DFT results

| Compound | Space group | System | Method | Remark | Result | measured |
|---|---|---|---|---|---|---|
| monoclinic ordered Sn0.5Ge0.5O2 | P2/c | - | HSE06 | - | atomic volume 10.4 Å3/atom | - |
| cubic K2IrBr6 (potassium hexabromoiridate(IV)) | Fm-3m | - | HSE06 | - | computed energy gap for one spin direction 2.77 eV | - |
| monoclinic ordered Ba0.25Sr0.25Ca0.5Te | P2/m | at a temperature of 300 K | r²SCAN+rVV10 | - | lattice contribution to the thermal conductivity parallel to a 4.7 W/(m K); κ_L along b 4.9 W/(m K); c-axis lattice thermal conductivity 4.9 W/(m K) | - |
| monoclinic C2H4N6O2 | C2/c | - | r²SCAN+rVV10 | - | electron effective mass m_n* (density of states) 13 m_0; effective density of states at the conduction band edge at 300 K 1.1e+21 cm^-3; energy separation to the next conduction band 0.00 eV; hole mass 2.5 m_0; hole density-of-states effective mass 2.4 m_0; effective density of states in the valence band at 300 K 9.2e+19 cm^-3 | - |
| Al (111) [Fm-3m]/Mg2Ge (110) [Fm-3m], coincidence cell 4 | - | - | r²SCAN+rVV10 | this method failed a lab check: work of separation | ideal work of separation (W_sep) 1.20 J/m^2 | - |
| monoclinic ordered Cd0.8Hg0.2S0.6Te0.4 | Cm | - | HSE06 | - | computed maximum gap around the Fermi energy 0.970 eV; computed ε(lowest unoccupied) − ε(highest occupied) 0.970 eV | - |
| triclinic TaVO4F2 | P1 | - | r2SCAN | - | net spin moment 0.00 Bohr magnetons per atom | - |
| ScGe3 | Cmcm | - | r2SCAN | - | reflectance at 450 nm 60 %; reflectance at 550 nm 64 %; reflectance at 633 nm 68 %; reflectance at 650 nm 68 % | - |
| alpha-V2O5 | Pmmn | O vacancy, site 4e at 0.25 0.1 0.49 | r²SCAN+rVV10 with HSE06 band edges | further charges may be stable | ZPL position for hole capture by a center of charge +1 2.41 eV; E_rel (h⁺ capture at q = +1) 0.64 eV; average phonon energy for hole capture in charge state +1 95 meV; S (Huang–Rhys, lower bound) for h⁺ capture at q = +1 6.7; ΔE_b (classical, nonradiative hole capture, q = +1) 1.23 eV; luminescence peak if a centre of charge +1 captures a hole radiatively 1.77 eV | - |
| monoclinic PS3F | Pc | - | r²SCAN+rVV10 | - | effective mass of holes in the b direction 1.3 m_0; valence-band hole effective mass at an angle of 10° to a 1.3 m_0; effective mass of holes at 10° to the ab-plane normal 2.3 m_0 | - |
| tetragonal BaSnN2 | I-42d | - | PBEsol | - | elastic stiffness c13 65.84 GPa; elastic stiffness c33 79.53 GPa; elastic stiffness c44 42.15 GPa; Poisson's ratio (Voigt–Reuss–Hill average) 0.335; longitudinal wave velocity of the polycrystalline aggregate 4.488 km/s; aggregate shear-wave velocity V_S 2.237 km/s | - |
| cubic SmS (samarium monosulfide) | Fm-3m | temperature: 300 | self-consistent phonons (a learned potential corrected by r²SCAN, on DFT's structure as the potential relaxed it when warm) | - | minimum static SCPH frequency in the supercell at 300 K with a machine-learned potential corrected to r2SCAN 32 cm⁻¹; lowest cell-doubling ω_static (SCPH, 300 K, r2SCAN-corrected MLP) 80 cm⁻¹; static frequency of the lowest Γ-point optical phonon at 300 K from SCPH with an r2SCAN-corrected potential 263 cm⁻¹; SCPH anharmonicity parameter σ at T = 300 K with quantum nuclear motion, using an interatomic potential corrected to the r2SCAN level 0.20; volume at 300 K from SCPH with an r2SCAN-corrected machine-learned potential 22.88 Å3/atom; vibrational free energy F_vib at T = 300 K (SCPH, r²SCAN-corrected ML potential) -21.0 meV per atom | volume 23.15 Å³/atom (diffraction) |